At the r2SCAN level, Ni3O2 (space group Cmcm, no. 63) shows a volume of 10.5 Å³/atom.

According to r2SCAN, CoO5RuSr (space group C2/c, no. 15) has a volume of 12.8 Å³/atom.

At the r2SCAN level, Ba2Mg4AuGe3 (space group P-4m2) shows a volume of 24.9 Å³/atom.

According to r2SCAN, Ti4AuZn3 (space group Pmma) has a volume of 15.8 Å³/atom.

At the r2SCAN level, TiFeNiIr (space group Pmmm) shows a volume of 12.9 Å³/atom.

According to r2SCAN, Ir2Mn (space group Cm, no. 8) has a volume of 14.0 Å³/atom.

According to r2SCAN, Ag3Zr2 (space group P4/nmm, no. 129) has a volume of 19.3 Å³/atom.

According to PET-OMat-S (machine-learned potential), V3Mn2ReCo3Pt3 (space group P-1) has a volume of 12.9 Å³/atom.

At the SG4 level, RbTe (space group Pbam, no. 55) shows a volume of 38.1 Å³/atom.

When B12Yb (Fm-3m) is measured, the volume is 7.98 Å³/atom (88 K, diffraction). At the PET-OMat-S (machine-learned potential) level, B12Yb (space group Fm-3m, no. 225) shows a volume of 8.0 Å³/atom.

According to r2SCAN+rVV10, Cs3NpSe6Sr2 (space group C2/m, no. 12) has a volume of 34.7 Å³/atom.

At the r2SCAN+rVV10 level, Bi5Ca2In5 (space group C2/m, no. 12) shows a volume of 30.2 Å³/atom.

According to vdW-DF, Cd5S4Se2Zn (space group Pmm2, no. 25) has a volume of 27.1 Å³/atom.

According to r2SCAN+rVV10, C6N6O3 (space group P63/m, no. 176) has a volume of 12.6 Å³/atom.

Experimentally, Fe2O3 (R-3c) has a volume of 10.09 Å³/atom (diffraction). At the PBEsol level, α-Fe2O3 (space group R-3c, no. 167) shows a volume of 9.5 Å³/atom.

According to vdW-DF-cx, In5Mg2Ni4Sn (space group P-42m, no. 111) has a volume of 19.2 Å³/atom.

At the r2SCAN+rVV10 level, KP2Si3 (space group C2/m, no. 12) shows a volume of 22.1 Å³/atom.

At the PET-OMAD-S (machine-learned potential) level, BiLaSbY (space group Cm, no. 8) shows a volume of 32.2 Å³/atom.

Measurements on NTeU (P4/nmm) find a volume of 19.16 Å³/atom (diffraction). At the r2SCAN+D3(BJ) level, NTeU (space group P4/nmm, no. 129) shows a volume of 20.3 Å³/atom.

At the r2SCAN level, Sr5PtC2S2 (space group Cm) shows a volume of 28.6 Å³/atom.

According to r2SCAN, MgPbSSe (space group P2/m, no. 10) has a volume of 23.5 Å³/atom.

At the HISS level, PbTa3 (space group I-42m, no. 121) (under biaxial strain of -4.5% in the (110) plane) shows a volume of 19.1 Å³/atom.

According to rMS-RPBEl, TiMo2B4 (space group Immm) has a volume of 9.6 Å³/atom.

At the r2SCAN level, AlCu5 (space group P2/m) shows a volume of 11.9 Å³/atom.